First-principles data

Crystal; Space group; System; Method; Result; experiment
RuAl2; I4/mmm; -; DFT-PBEsol; "mean coefficient of linear thermal expansion at T = 300 K 8.365 ppm/°C; overall Grueneisen parameter (T = 300 K) 1.716; heat capacity at constant pressure (300 K) 65.67 J/(mol K); standard entropy at 298.15 K 66.51 J/(mol K)"; RuAl2 (orthorhombic TiSi2 type, Fddd): heat capacity = 62.01 J/(mol K) (ceramic, 300 K, laser flash)
cadmium pyrovanadate (Cd2V2O7); P-31m; -; r2SCAN+U, harmonic, at constant volume; harmonic isochoric heat capacity at 298 K from r2SCAN with a Hubbard U correction 208 J/(mol K); Cd2V2O7 (C2/m): heat capacity = 223 J/(mol K) (320 K, differential scanning calorimetry)
Ti2AlB6; R-3m; -; PET-OMAD-S (machine-learned potential); "mean coefficient of linear thermal expansion at T = 300 K 6.758 ppm/°C; overall Grueneisen parameter (T = 300 K) 1.524; heat capacity at constant pressure (300 K) 137.25 J/(mol K); standard entropy at 298.15 K 93.42 J/(mol K)"; -
CsLa2CuSe4; Cmcm; element: Cu; PBEsol, harmonic; "ω_upper/ω_lower for the first phonon band gap (PBEsol, 1 if none) 1; harmonic ZPVE at the GGA-PBEsol level 21.1 meV per atom; vibrational contribution to the entropy at T = 298 K from DFT-PBEsol 343.2 J/(mol K); Cu-projected mean phonon frequency from PBEsol 110 cm⁻¹; mean force constant of Cu (PBEsol) 52 N/m; Cu RMS thermal displacement per Cartesian direction at 0 K from PBEsol 0.0532 Å"; -